## tetragonal VPO₅ in P4/nmm, No. 129, initial structure: P4/nmm
DFT (r2SCAN) results
a-axis length: 6.187 angstrom
density ρ: 3.322 g/cc
average distance from each atom to its closest neighbor: 1.548 angstrom
shortest interatomic distance involving V: 1.584 angstrom

## tetragonal La₂Pt₄Si₃Sb in P4̄m2, No. 115
DFT (r2SCAN) results
reflectivity for light of wavelength 450 nm: 45 %
reflectivity for light of wavelength 550 nm: 47 %
reflectivity for light of wavelength 633 nm: 50 %
reflectivity for light of wavelength 650 nm: 50 %

## amorphous Ga2O3, interstitial K, mean over sites
hybrid DFT (HSE06) results
remark: this method failed its lab check; a learned potential made the glass; only 2 of 6 sites gave a value
transition level ε(1+/0) measured from the VBM: 4.16 eV
donor ionization energy (1+/0): -0.48 eV

## crystalline TiZrC2 on amorphous ZrO2
DFT (r2SCAN) results
remark: a learned potential made the glass; this method failed its lab check
effective workfunction Φ_eff: 4.570 eV

## orthorhombic BiGa(SeO₃)₃ in P2₁2₁2₁, No. 19
r2SCAN with spin–orbit coupling results
spin-orbit-induced spin splitting in the valence band: 4 meV
spin-splitting parameter α of the valence band: 0.05 eV Å
conduction-band spin splitting: 34 meV

## hexagonal Li₂O₂ in P6̄2m, No. 189, lithium vacancy (V_{Li}), 3g (0.64, 0, 0.5)
r2SCAN with HSE06 band edges results
remark: further charges may be stable
no-phonon line energy for electron trapping by the defect in charge state 0: 2.37 eV
reorganization energy for electron capture by the q = 0 defect: 1.68 eV
mean phonon energy of the q → q − 1 electron-capture transition with q = 0: 107 meV
lower bound on the HR factor for electron capture at charge 0: 15.8
classical nonradiative multiphonon (NMP) barrier for electron capture in charge state 0: 0.07 eV

## wurtzite GaN in P6₃mc, No. 186, germanium–oxygen defect pair (Ge_{Ga}–O_{N})
DFT (r2SCAN) results
E(d = 3.23 Å) − E(nearest pair) for q = +2 (lowest found): -0.43 eV
E(d = 3.73 Å) − E(nearest pair) for q = +2 (lowest found): -0.49 eV
E(d = 3.74 Å) − E(nearest pair) for q = +2 (lowest found): -0.48 eV
E(d = 4.54 Å) − E(nearest pair) for q = +2 (lowest found): -0.52 eV

## triclinic Pb₄H₆Cl₁₀Si₄ in P1̄, No. 2
HSE06+D3(BJ) results
V/N: 25 A^3/atom

## tetragonal LaAuSb₂ in P4/nmm, No. 129
r2SCAN+rVV10 results
Fermi-level density of states g(E_F) in the presence of SOC: 0.25 per eV per atom

## tetragonal AgPdInF₆ in P4₂nm, No. 102
DFT (r2SCAN) results
largest spin magnetic moment in an atom-centered sphere: 1.43 μ_B
energy of the lowest competing magnetic order relative to the lowest altermagnetic order: -3.7 meV per magnetic atom

## Ba2AlNbO6 in Fm-3m
AM05 results
remark: doubtful
average electron effective mass: 0.98 m_0

## orthorhombic Ca₂Au₂Ga in Immm, No. 71
DFT (r2SCAN) results
bare Drude plasma energy: 4.86 eV
unscreened plasma energy (minimum over polarisation directions): 3.32 eV
lowest plasmon frequency: 11.20 eV
plasmonic figure of merit −ε′/ε″ at 633 nm: 1.9
α_s (opaque sample): 28 %
visible light transmittance of a 10 nm film: 44 %

## monoclinic C₁₂H₈N₂O₄S₂ in C2/c, No. 15
r2SCAN+rVV10 results
energy above the ground-state hull: 454 meV/atom
atomization energy per atom: 4.98 eV/atom
density ρ: 1.68 g/cc

## trigonal HfZr₃Sn₂C₂ in P3m1, No. 156
DFT (r2SCAN) results
Fermi-level density of states g(E_F) in the presence of SOC: 0.39 per eV per atom

## Pb2HgZnS4 in P3m1, on the lattice of Cd2HgZnS4
DFT (r2SCAN) results
remark: without LO-TO splitting
top zone-centre optical mode: 366 cm-1

## CsLiFe2I8 in P-3
r2SCAN+U+rVV10 shifted to the HSE06 gap results
computed onset–gap separation (E_onset − E_gap): 0.11 eV
direct absorption onset at α = 10 μm⁻¹: 2.47 eV
α_direct at λ = 589 nm: 0.00 per μm
theoretical maximum power conversion efficiency of a 0.5 μm thick solar cell from direct absorption: 15.1 %

## trigonal BaHgPaBr₆ in P3̄1c, No. 163
hybrid DFT (HSE06) results
computed energy gap: 2.8 eV

## orthorhombic Co₃In₂B₂ in Cmmm, No. 65
hybrid DFT (HSE06) results
computed energy gap: 0.0 eV

## tetragonal Sr₅Bi₂O₂ in P4/mmm, No. 123, neutral strontium vacancy (V_{Sr}), 4i site at (0, 0.5, 0.28), Sr-rich conditions
r2SCAN+rVV10 results
ΔE_f: 3.5 eV

## MnP-type PtSi(210) covered by Na(110)
r2SCAN+rVV10 results
ideal work of separation (W_sep): 1.71 J m-2
work of adhesion (capped at twice the metal surface energy): 0.53 J m-2
contact angle: 0 degrees
film–substrate separation: 1.70 angstrom

## h-BN, magnesium–nitrogen defect pair (Mg_{B}–N_{B})
hybrid DFT (HSE06) results
association energy for E_F at midgap (positive = bound): 1.24 eV
association energy for neutral pair from neutral constituents (positive = bound): 2.17 eV

## hexagonal SmCuPb in P6₃mc, No. 186
DFT (r2SCAN) results
electrical resistivity along the a axis at room temperature: 27 μΩ·cm
resistivity ρ_c at room temperature: 81 μΩ·cm

## orthorhombic ScAsS in Pnma, No. 62, temperature: 300
DFT (r2SCAN) results
remark: without scattering by electrons
lattice thermal conductivity along the most conductive direction at room temperature (BTE, r2SCAN): 11.64 W/m-K
directionally averaged lattice thermal conductivity κ_l at room temperature for a monoisotopic composition (Peierls–Boltzmann equation, r2SCAN): 8.64 W/m-K
lattice thermal conductivity along the a axis at room temperature from the Boltzmann transport equation with r2SCAN: 3.14 W/m-K
lattice thermal cond. κ_latt ∥ b (T = 300 K, r2SCAN, Boltzmann eq.): 11.64 W/m-K
c-axis lattice thermal conductivity at room temperature from the Boltzmann transport equation with r2SCAN: 11.03 W/m-K

## orthorhombic WO₃ in Pbcm, No. 57, uniaxially strained by +1.5% along [100]
hybrid DFT (HSE06) results
V/N: 14 A^3/atom
measured: unstrained WO3 (P21/c): volume = 13.22 Å³/atom (diffraction)

## InSb(110) deposited on HgCdTe₂(112) [zincblende (110)], fit 3
hybrid DFT (HSE06) results
remark: not checked against measurements
valence band discontinuity ΔE_v (positive if higher in InSb): 0.40 eV
conduction band discontinuity ΔE_c (positive if higher in InSb): 0.03 eV

## Ti8GeO3(CO3)15 in P1
r2SCANh results
formation energy from the elements: -2.0 eV/atom

## trigonal CaPtIrO₆ in P3̄1c, No. 163
DFT (r2SCAN) results
phonon cut-off frequency ν_max: 687 cm-1
first moment of the normalized phonon density of states: 377 cm-1
first-moment Debye temperature: 723 K
maximum phonon gap width Δω_max: 142 cm-1
zero-point vibrational energy (ZPVE): 70.1 meV/atom
specific heat c_v at 298 K: 0.318 kJ/(kg K)

## orthorhombic Pd₅Ag(010) slab in Cmmm, No. 65, 11.7-Å-thick slab
DFT (r2SCAN) results
workfunction: 5.0 eV

## Sc5Au4Al in P4/mmm
DFT (r2SCAN) results
V/N: 19 A^3/atom

## La15Mg4Al in P4/mmm
DFT (r2SCAN) results
bare Drude plasma energy: 2.34 eV
unscreened plasma energy (minimum over polarisation directions): 2.15 eV
lowest plasmon frequency: 10.09 eV
plasmonic figure of merit −ε′/ε″ at 633 nm: 0.57
α_s (opaque sample): 29 %
visible light transmittance of a 10 nm film: 19 %

## orthorhombic TiIr₂Al₈ in Immm, No. 71
DFT (r2SCAN) results
number of 3d electrons per titanium atom in filled states: 3.2
band center ε_3d − E_F of occupied Ti states: -1.31 eV
number of 5d electrons per iridium atom in filled states: 8.2
band center ε_5d − E_F of occupied Ir states: -3.45 eV
number of 3p electrons per aluminum atom in filled states: 2.1
band center ε_3p − E_F of occupied Al states: -4.00 eV

## C4H8N2O4 in C2/m, +2.4% shear strain between [100] and [010]
GLLB-SC results
remark: doubtful
directional harmonic mean hole mass ⟨1/m_h*⟩⁻¹: 7.533 m_0